hexagonal RbCuTe (P-6m2, hexagonal) by DFT (PBEsol) => mean atomic volume 30.0 Å3/atom
Ir8In (I4/mmm) by r2SCAN meta-GGA => mean atomic volume 14.8 Å3/atom
rhombohedral BaCdZn₂ (R3m, rhombohedral) by vdW-DF-cx => mean atomic volume 25.9 Å3/atom
monoclinic Pt₂IrTeSe₅ (Cm, monoclinic) by r2SCAN meta-GGA => mean atomic volume 21.7 Å3/atom
tetragonal Cs₂RbCd₂F₇ (I4/mmm, tetragonal) by r2SCAN meta-GGA => mean atomic volume 19.4 Å3/atom
stannite Cu2CdSnSe4 (I-42m), -1.2% biaxial strain in the (100) plane by HSE06 hybrid DFT => mean atomic volume 24.6 Å3/atom [lab value: unstrained Cu2CdSnSe4 (I-42m): volume = 24.26 Å³/atom (diffraction)]
orthorhombic MgIr₃ (Imm2, orthorhombic) by r2SCAN meta-GGA => mean atomic volume 14.4 Å3/atom
rhombohedral BaAu₃Si (R3m, rhombohedral) by BEEF-vdW => mean atomic volume 24.4 Å3/atom
orthorhombic Y₂GeO₅ (Pnma, orthorhombic) by r2SCAN meta-GGA => mean atomic volume 13.1 Å3/atom [lab value: Y2GeO5 (C2/c): volume = 14.09 Å³/atom (300 K, diffraction)]
monoclinic C₁₀H₄N₂S₂ (P2₁/c, monoclinic), ε_biax = +2% in the (010) plane by rVV10 => mean atomic volume 12.5 Å3/atom [lab value: unstrained C10H4N2S2 (P21/c): volume = 12.86 Å³/atom (293 K, diffraction)]
Ca2PdCu (P21/m) by r2SCAN meta-GGA => mean atomic volume 23.5 Å3/atom
monoclinic Sc₆AsN₂S₃ (C2/m, monoclinic) by r2SCAN meta-GGA => mean atomic volume 16.0 Å3/atom